First-principles data

α-USi2 was studied in r2SCAN+rVV10, where its a equals 3.932 Å and its unit-cell parameter c equals 14.378 Å. When it is measured, a = 3.922, c = 14.154 Å.